Calculated properties

- zinc-blende BP in F-43m, -4.5% biaxial strain in the (111) plane, other dimensions held: PBE+D3(BJ) electron effective mass 0.37 mₑ; vs experimental value: unstrained BP (zincblende, F-43m): electron mass 0.67 m_e (300 K)
- Tl₂SiF₆ in Fm3̄m: PBE electron effective mass 0.56 mₑ
- ZnTe, +1.2% biaxial strain in the (001) plane: r²SCAN electron effective mass 0.11 mₑ; vs experimental value: unstrained ZnTe (F-43m): electron mass 0.13 m_e
- Li₂PdO₂ in Immm, -1.5% uniaxial strain along [010]: PBE electron effective mass 0.81 mₑ
- O3-NaRhO₂, -1.5% biaxial strain in the (0001) plane: WC electron effective mass 0.81 mₑ
- cristobalite-type BAsO₄ in I4̄, at 6 GPa: r²SCAN electron effective mass 0.62 mₑ
- Mg2AsI in R3m: LDA electron effective mass 0.14 mₑ
- perovskite KZnF₃: PBE electron effective mass 0.45 mₑ